NH4Cu(HSeO3)2Cl [Pnma] was studied in r2SCAN, where its E_f equals -0.8 eV per atom. Within r2SCAN, Nowotny–Juza lithium zinc phosphide (at 9 GPa) is found to have a V/N of 14 A^3/atom. Experiment gives LiZnP (F-43m) at ambient pressure a volume of 16.08 Å³/atom (diffraction). ZnSe(110) on RuAl2(001), coincidence cell 2 was studied in r²SCAN+rVV10, where its work of separation (WoS) equals 1.22 J m⁻², its shortest interfacial contact distance equals 2.45 Å and its interfacial dipole shift equals 0.0133 eV. A Ge–Y defect pair (Ge_La–Y_La) in hexagonal lanthanum oxide [P-3m1] was studied in PBE0 (remark: Ge_La–Y_La(-1) has rearranged away from the named sites; the host may rearrange around Ge_La–Y_La(-1); the host may rearrange around Ge_La–Y_La(-3)), where its (-1/-3) transition level above the valence band equals 4.88 eV.